r²SCAN+rVV10 predicts that rhombohedral PuCl2F (R3m, no. 160) has a volume of 22.7 Å³/atom.
GGA-PBEsol predicts that Ta2Nb2Pt (Cm) has a volume of 16.9 Å³/atom.
HSE gives tetragonal Au2AgZn (P4/mmm, no. 123) a volume of 16.7 Å³/atom.
r²SCAN+rVV10 gives Li24Zr6O19(O2)5 (P1) a volume of 9.4 Å³/atom.
r²SCAN gives Ba2In2Bi3 (Cmcm) a volume of 36.8 Å³/atom.
BEEF-vdW gives rhombohedral Ba4Pd4Li3AgZn4 (R3m, no. 160) a volume of 25.7 Å³/atom.
LDA predicts that monoclinic Cs2Cd2OSe2 (C2/m, no. 12) has a volume of 27.3 Å³/atom.
HSE predicts that chalcopyrite ZnGeP2 (I-42d) has a volume of 20.1 Å³/atom. In the lab, ZnGeP2 (I-42d) shows a volume of 20.05 Å³/atom (diffraction).
r²SCAN+U gives SrFeO3 (C2/m) a volume of 11.8 Å³/atom.
r²SCAN predicts that rhombohedral CaGeF6 (R-3, no. 148) has a volume of 14.3 Å³/atom.
MACE-MPA-0+D3(BJ) (machine-learned potential) gives rhombohedral PtN2O2 (R-3m, no. 166) (+2.4% [1-100] uniaxial strain) (remark: doubtful: it relaxed to a cell whose proportions differ from the given one's by over 8%) a volume of 14.9 Å³/atom.
r²SCAN gives Rh3Sn4 (C2/m) a volume of 20.0 Å³/atom.
PBEsol0+SOC predicts that CdZn3SnO6 (R3m) has a volume of 12.2 Å³/atom.
r²SCAN+rVV10 predicts that Ho3ScO6 (Ia-3) has a volume of 13.8 Å³/atom.
r²SCAN predicts that trigonal PbAs2O6 (P-31m, no. 162) has a volume of 12.7 Å³/atom.
r²SCAN+rVV10 gives La4As2Cl3 (P-3m1) a volume of 28.6 Å³/atom.